* Cu2S3SeSiSr in P1, under biaxial strain of +0.8% in the (001) plane: GGA-PBEsol (remark: without LO-TO splitting) highest zone-center phonon frequency 487 cm⁻¹
* CuSn4 in Ccce, +2% axial strain in the [010] direction: HSE (remark: without LO-TO splitting) highest zone-center phonon frequency 148 cm⁻¹
* Pt5Ge in C2/m: MACE-MPA-0 (machine-learned potential) (remark: without LO-TO splitting) highest zone-center phonon frequency 223 cm⁻¹
* Sr3CaF8 in I4/mmm: r²SCAN (remark: without LO-TO splitting) highest zone-center phonon frequency 366 cm⁻¹
* LuZnPO in R-3m: PET-OMat-S (machine-learned potential) (remark: without LO-TO splitting) highest zone-center phonon frequency 479 cm⁻¹
* AsTeY in P4/nmm: MACE-MPA-0 (machine-learned potential) (remark: without LO-TO splitting) highest zone-center phonon frequency 153 cm⁻¹
* Cu4InRe in F-43m: r²SCAN (remark: without LO-TO splitting) highest zone-center phonon frequency 358 cm⁻¹
* B5N3Sb2 in Imm2: GGA-PBEsol (remark: without LO-TO splitting) highest zone-center phonon frequency 1119 cm⁻¹
* BeHgTe2 in P-4m2: r2SCAN+rVV10 (remark: without LO-TO splitting) highest zone-center phonon frequency 441 cm⁻¹
* CaInSn in P63/mmc: SevenNet-0 (machine-learned potential) (remark: without LO-TO splitting) highest zone-center phonon frequency 122 cm⁻¹
* Sr2LuSbO6 in C2/m: MACE-MPA-0 (machine-learned potential) (remark: without LO-TO splitting) highest zone-center phonon frequency 732 cm⁻¹
* Hf3Ag in P4/mmm: r²SCAN (remark: without LO-TO splitting) highest zone-center phonon frequency 154 cm⁻¹
* ferroelectric perovskite CdO3Ti in Pna21: r2SCANh (remark: without LO-TO splitting) highest zone-center phonon frequency 803 cm⁻¹ [measured: CdO3Ti (R-3): highest zone-centre phonon 694 cm⁻¹ (powder, Raman spectroscopy)]
* Pb2CdS3 in Immm: GGA-PBEsol (remark: without LO-TO splitting) highest zone-center phonon frequency 238 cm⁻¹
* Cs2H4Ni in I4/mmm: SevenNet-0 (machine-learned potential) (remark: without LO-TO splitting) highest zone-center phonon frequency 1785 cm⁻¹
* CaTi2O5 in C2: MACE-MPA-0 (machine-learned potential) (remark: without LO-TO splitting) highest zone-center phonon frequency 818 cm⁻¹